DFT results

| Compound | Case | Method | Result | observed |
|---|---|---|---|---|
| NaCrSi2O6 pyroxene | - | PBEsol | spin moment of Cr 2.31 μB | ordered moment 2.3 μB (for Cr) |
| sillimanite (Al2SiO5) | chlorine atom occupying an oxygen lattice site (Cl_O), Wyckoff position 4c at (0.0, 0.25, 0.52) | HSE06 | transition level above valence band (+1/-1) 5.41 eV; transition level below conduction band (+1/-1) 1.66 eV | - |